We ran r²SCAN on AgTiF6 (space group P-1) (remark: without LO-TO splitting) and found that its top optical phonon is 629 cm-1. We ran WC on hexagonal diamond Si (space group P63/mmc) (remark: without LO-TO splitting) and found that its top optical phonon is 511 cm-1. As measured, Si (P63/mmc) has a highest zone-centre phonon of 516 cm⁻¹ (4-layer polytype, powder, Raman at room temperature).